Calculated properties

## monoclinic Ti6C5Se (space group C2/m)
AM05 results
remark: doubtful: it includes the strain energy of another functional's geometry
E_form: -0.8 eV/atom

## orthorhombic PdInSn (space group Cmmm)
optB86b-vdW results
remark: doubtful: it includes the strain energy of another functional's geometry
E_form: -0.3 eV/atom

## Cu4Si2S4TeSe (space group Cm)
SevenNet-0 (machine-learned potential) results
E_form: -0.4 eV/atom

## monoclinic HfZrTa2Se8 (space group C2/m)
optB88-vdW results
remark: doubtful: it includes the strain energy of another functional's geometry
E_form: -1.1 eV/atom

## monoclinic Fr3ThF7 (space group Cm)
DFT-r2SCAN results
E_form: -3.6 eV/atom

## tetragonal BaIr2As2 (space group I4/mmm)
DFT-PBEsol results
E_form: -0.6 eV/atom

## GdAuO3 (space group Pnma)
DFT-r2SCAN results
E_form: -1.9 eV/atom

## tetragonal Cs2TcI5Cl (space group I4mm)
r²SCAN+rVV10 results
E_form: -1.1 eV/atom

## orthorhombic HfMnZn2 (space group Pmn21)
DFT-r2SCAN results
E_form: -0.2 eV/atom

## rhombohedral K4BeP2 (space group R-3m)
r²SCAN+rVV10 results
E_form: -0.5 eV/atom

## trigonal Cs2CeScSe4 (space group P-3m1)
r²SCAN+rVV10 results
E_form: -1.9 eV/atom

## Ba2Ca2Cd2AsPBi2 (space group Cm)
DFT-r2SCAN results
E_form: -1.0 eV/atom

## cubic CuFe3O6 (space group Ia-3)
r²SCAN+U results
E_form: -1.4 eV/atom

## tetragonal zinc metaarsenite (space group P42/mbc)
DFT-HSE06 results
E_form: -1.3 eV/atom

## monoclinic Cs3Sc2As3 (space group P21/m)
r²SCAN+rVV10 results
E_form: -1.0 eV/atom

## In2SeS2 (space group Fddd)
DFT-r2SCAN results
E_form: -0.7 eV/atom

## tetragonal AuInGeS4 (space group I-4)
DFT-HSE06 results
E_form: -0.4 eV/atom

## tetragonal Sr2Pb2EuCu3O8 (space group P4/mmm)
r²SCAN+U results
E_form: -1.9 eV/atom

## orthorhombic CrNi2Ga2 (space group Cmcm)
DFT-r2SCAN results
E_form: -0.3 eV/atom

## B2 HfRu (space group Pm-3m)
r²SCAN+D3 results
E_form: -0.9 eV/atom
observed: formation enthalpy -183.6 kJ/mol, or -0.9514 eV/atom (calorimetry)

## orthorhombic AgZnAl14 (space group Amm2)
DFT-r2SCAN results
E_form: 0.0 eV/atom

## rhombohedral Sn5S2SeTe2 (space group R-3m)
optPBE-vdW results
E_form: -0.4 eV/atom

## C4H4N2 (space group P21/c)
r²SCAN+rVV10 results
E_form: 0.1 eV/atom

## tetragonal Pb2NbO4 (space group I4/mmm)
DFT-r2SCAN results
E_form: -1.8 eV/atom

## Sc4SiTe3 (space group Pm-3m)
DFT-HSE06 results
remark: doubtful: it includes the strain energy of another functional's geometry
E_form: -1.1 eV/atom

## Ag8Ga7SbO16 (space group P1)
r²SCANh results
E_form: -1.3 eV/atom

## Tl2NpW3O12 (space group R-3m)
r²SCAN+U results
E_form: -2.2 eV/atom

## double perovskite Sr2CrSbO6 (space group C2/m)
r²SCAN+U results
E_form: -2.6 eV/atom

## hexagonal Sr4Mn3Ge3O15 (space group P63/m)
r²SCAN+U results
E_form: -2.5 eV/atom

## tetragonal Sc2IrPt3Sn4 (space group P-4m2)
DFT-r2SCAN results
E_form: -0.6 eV/atom

## tetragonal cadmium diarsenide (space group P43212)
PET-OMAD-S+D3(BJ) (machine-learned potential) results
E_form: 0.1 eV/atom
observed: CdAs2 (I4122): formation enthalpy -23.4 kJ/mol (emf of a molten-salt cell)

## triclinic MnAl2(PO4)2(OH)2·8H2O (space group P-1)
r²SCAN+U results
E_form: -1.7 eV/atom